Simulation summary

compound & symmetry & theory & remark & result & observed \\
\hline
AgAlSnTe4 & I-4 & r2SCAN+rVV10 & - & high-frequency edge of the phonon DOS 328 cm⁻¹; maximum longitudinal phonon frequency at the Gamma point 324 cm⁻¹; DOS-weighted average phonon frequency ω$_{av}$ 127 cm⁻¹; Debye temperature θ$_D$ from the average phonon frequency 243 K; max. phononic bandgap width 60 cm⁻¹; zero-point vibrational energy (ZPVE) 23.6 meV/atom & - \\
SrPdCd$_2$ & Cmcm & r²SCAN & - & high-frequency edge of the phonon DOS 148 cm⁻¹; DOS-weighted average phonon frequency ω$_{av}$ 95 cm⁻¹; Debye temperature θ$_D$ from the average phonon frequency 183 K; max. phononic bandgap width 0 cm⁻¹; zero-point vibrational energy (ZPVE) 17.7 meV/atom; isochoric specific heat capacity (298 K) 0.234 J g⁻¹ K⁻¹ & - \\
LaY3Se6 & P21/m & r2SCAN+rVV10 & - & high-frequency edge of the phonon DOS 255 cm⁻¹; maximum longitudinal phonon frequency at the Gamma point 255 cm⁻¹; DOS-weighted average phonon frequency ω$_{av}$ 136 cm⁻¹; Debye temperature θ$_D$ from the average phonon frequency 261 K; max. phononic bandgap width 0 cm⁻¹; zero-point vibrational energy (ZPVE) 25.3 meV/atom & - \\
Cu3PS4 & Pmn21 & r²SCAN & - & high-frequency edge of the phonon DOS 509 cm⁻¹; maximum longitudinal phonon frequency at the Gamma point 506 cm⁻¹; DOS-weighted average phonon frequency ω$_{av}$ 230 cm⁻¹; Debye temperature θ$_D$ from the average phonon frequency 442 K; max. phononic bandgap width 79 cm⁻¹; zero-point vibrational energy (ZPVE) 42.8 meV/atom & - \\
m-HfO$_2$ & - & r²SCAN & - & high-frequency edge of the phonon DOS 803 cm⁻¹; maximum longitudinal phonon frequency at the Gamma point 803 cm⁻¹; DOS-weighted average phonon frequency ω$_{av}$ 369 cm⁻¹; Debye temperature θ$_D$ from the average phonon frequency 707 K; max. phononic bandgap width 0 cm⁻¹; zero-point vibrational energy (ZPVE) 68.5 meV/atom & Debye temperature 484 K (polycrystal, from elastic constants, from sonic-resonance elastic moduli) \\
CrSnF$_4$ & C2/c & r2SCAN+U & - & high-frequency edge of the phonon DOS 542 cm⁻¹; maximum longitudinal phonon frequency at the Gamma point 542 cm⁻¹; DOS-weighted average phonon frequency ω$_{av}$ 234 cm⁻¹; Debye temperature θ$_D$ from the average phonon frequency 449 K; max. phononic bandgap width 0 cm⁻¹; zero-point vibrational energy (ZPVE) 43.5 meV/atom & - \\
Pt$_2$AuS$_4$ & P2/m & r²SCAN & - & high-frequency edge of the phonon DOS 388 cm⁻¹; DOS-weighted average phonon frequency ω$_{av}$ 220 cm⁻¹; Debye temperature θ$_D$ from the average phonon frequency 423 K; max. phononic bandgap width 52 cm⁻¹; zero-point vibrational energy (ZPVE) 41.0 meV/atom; isochoric specific heat capacity (298 K) 0.218 J g⁻¹ K⁻¹ & - \\
Nb3Te2 & I4/mmm & r2SCAN+rVV10 & - & high-frequency edge of the phonon DOS 270 cm⁻¹; DOS-weighted average phonon frequency ω$_{av}$ 150 cm⁻¹; Debye temperature θ$_D$ from the average phonon frequency 287 K; max. phononic bandgap width 26 cm⁻¹; zero-point vibrational energy (ZPVE) 27.8 meV/atom; isochoric specific heat capacity (298 K) 0.223 J g⁻¹ K⁻¹ & - \\
Ca$_2$CuO$_2$Br$_2$ & I4/mmm & r2SCAN+rVV10 & - & high-frequency edge of the phonon DOS 663 cm⁻¹; maximum longitudinal phonon frequency at the Gamma point 662 cm⁻¹; DOS-weighted average phonon frequency ω$_{av}$ 224 cm⁻¹; Debye temperature θ$_D$ from the average phonon frequency 430 K; max. phononic bandgap width 9 cm⁻¹; zero-point vibrational energy (ZPVE) 41.7 meV/atom & - \\
Cu$_5$Si & Cmmm & r²SCAN & - & high-frequency edge of the phonon DOS 307 cm⁻¹; DOS-weighted average phonon frequency ω$_{av}$ 179 cm⁻¹; Debye temperature θ$_D$ from the average phonon frequency 344 K; max. phononic bandgap width 0 cm⁻¹; zero-point vibrational energy (ZPVE) 33.3 meV/atom; isochoric specific heat capacity (298 K) 0.404 J g⁻¹ K⁻¹ & - \\
CaZrGeO$_5$ & P$\bar{1}$ & r²SCAN & - & high-frequency edge of the phonon DOS 882 cm⁻¹; DOS-weighted average phonon frequency ω$_{av}$ 365 cm⁻¹; Debye temperature θ$_D$ from the average phonon frequency 701 K; max. phononic bandgap width 0 cm⁻¹; zero-point vibrational energy (ZPVE) 67.9 meV/atom; isochoric specific heat capacity (298 K) 0.533 J g⁻¹ K⁻¹ & - \\
Sr$_4$CrTaO$_8$ & Cmmm & r2SCAN+U & - & high-frequency edge of the phonon DOS 866 cm⁻¹; DOS-weighted average phonon frequency ω$_{av}$ 303 cm⁻¹; Debye temperature θ$_D$ from the average phonon frequency 582 K; max. phononic bandgap width 36 cm⁻¹; zero-point vibrational energy (ZPVE) 56.4 meV/atom; isochoric specific heat capacity (298 K) 0.400 J g⁻¹ K⁻¹ & - \\
Sr$_2$Cu$_2$O$_5$ & Pbam & r²SCAN & may be too low, without LO-TO splitting & high-frequency edge of the phonon DOS 599 cm⁻¹ & - \\
Zn$_2$GeF$_8$ & C2/m & r²SCAN & - & high-frequency edge of the phonon DOS 676 cm⁻¹; maximum longitudinal phonon frequency at the Gamma point 676 cm⁻¹; DOS-weighted average phonon frequency ω$_{av}$ 298 cm⁻¹; Debye temperature θ$_D$ from the average phonon frequency 572 K; max. phononic bandgap width 29 cm⁻¹; zero-point vibrational energy (ZPVE) 55.5 meV/atom & - \\
SrSn$_2$Cl$_6$·5H$_2$O & C2/c & r2SCAN+rVV10 & - & high-frequency edge of the phonon DOS 3693 cm⁻¹; maximum longitudinal phonon frequency at the Gamma point 3693 cm⁻¹; DOS-weighted average phonon frequency ω$_{av}$ 807 cm⁻¹; Debye temperature θ$_D$ from the average phonon frequency 1548 K; max. phononic bandgap width 1904 cm⁻¹; zero-point vibrational energy (ZPVE) 150.1 meV/atom & - \\
ZrNF & P21/c & r²SCAN & - & high-frequency edge of the phonon DOS 829 cm⁻¹; maximum longitudinal phonon frequency at the Gamma point 829 cm⁻¹; DOS-weighted average phonon frequency ω$_{av}$ 349 cm⁻¹; Debye temperature θ$_D$ from the average phonon frequency 670 K; max. phononic bandgap width 0 cm⁻¹; zero-point vibrational energy (ZPVE) 64.9 meV/atom & - \\
GaVO$_4$ & Cmcm & r²SCAN & - & high-frequency edge of the phonon DOS 1032 cm⁻¹; maximum longitudinal phonon frequency at the Gamma point 1032 cm⁻¹; DOS-weighted average phonon frequency ω$_{av}$ 418 cm⁻¹; Debye temperature θ$_D$ from the average phonon frequency 802 K; max. phononic bandgap width 101 cm⁻¹; zero-point vibrational energy (ZPVE) 77.7 meV/atom & - \\
CaMg2F6 & C2/m & r²SCAN & - & high-frequency edge of the phonon DOS 623 cm⁻¹; maximum longitudinal phonon frequency at the Gamma point 623 cm⁻¹; DOS-weighted average phonon frequency ω$_{av}$ 298 cm⁻¹; Debye temperature θ$_D$ from the average phonon frequency 571 K; max. phononic bandgap width 0 cm⁻¹; zero-point vibrational energy (ZPVE) 55.4 meV/atom & - \\
BaSrSn & Pnma & r²SCAN & - & high-frequency edge of the phonon DOS 137 cm⁻¹; maximum longitudinal phonon frequency at the Gamma point 137 cm⁻¹; DOS-weighted average phonon frequency ω$_{av}$ 82 cm⁻¹; Debye temperature θ$_D$ from the average phonon frequency 156 K; max. phononic bandgap width 0 cm⁻¹; zero-point vibrational energy (ZPVE) 15.2 meV/atom & - \\
In(IO3)3 & P63 & r²SCAN & - & high-frequency edge of the phonon DOS 850 cm⁻¹; maximum longitudinal phonon frequency at the Gamma point 850 cm⁻¹; DOS-weighted average phonon frequency ω$_{av}$ 342 cm⁻¹; Debye temperature θ$_D$ from the average phonon frequency 656 K; max. phononic bandgap width 207 cm⁻¹; zero-point vibrational energy (ZPVE) 63.6 meV/atom & - \\
SnP$_2$Se$_3$S$_3$ & R3 & r2SCAN+rVV10 & - & high-frequency edge of the phonon DOS 571 cm⁻¹; maximum longitudinal phonon frequency at the Gamma point 558 cm⁻¹; DOS-weighted average phonon frequency ω$_{av}$ 225 cm⁻¹; Debye temperature θ$_D$ from the average phonon frequency 432 K; max. phononic bandgap width 68 cm⁻¹; zero-point vibrational energy (ZPVE) 41.9 meV/atom & - \\
KCaBr$_3$ & Pnma & r2SCAN+rVV10 & - & high-frequency edge of the phonon DOS 248 cm⁻¹; maximum longitudinal phonon frequency at the Gamma point 248 cm⁻¹; DOS-weighted average phonon frequency ω$_{av}$ 108 cm⁻¹; Debye temperature θ$_D$ from the average phonon frequency 207 K; max. phononic bandgap width 35 cm⁻¹; zero-point vibrational energy (ZPVE) 20.1 meV/atom & - \\
Tl$_2$Au$_2$P$_2$Se$_6$ & C2/m & r2SCAN+rVV10 & - & high-frequency edge of the phonon DOS 494 cm⁻¹; DOS-weighted average phonon frequency ω$_{av}$ 148 cm⁻¹; Debye temperature θ$_D$ from the average phonon frequency 283 K; max. phononic bandgap width 120 cm⁻¹; zero-point vibrational energy (ZPVE) 27.5 meV/atom; isochoric specific heat capacity (298 K) 0.208 J g⁻¹ K⁻¹ & - \\
CdAu2F8 & P4/mcc & r²SCAN & - & high-frequency edge of the phonon DOS 642 cm⁻¹; DOS-weighted average phonon frequency ω$_{av}$ 268 cm⁻¹; Debye temperature θ$_D$ from the average phonon frequency 513 K; max. phononic bandgap width 229 cm⁻¹; zero-point vibrational energy (ZPVE) 49.8 meV/atom; isochoric specific heat capacity (298 K) 0.350 J g⁻¹ K⁻¹ & - \\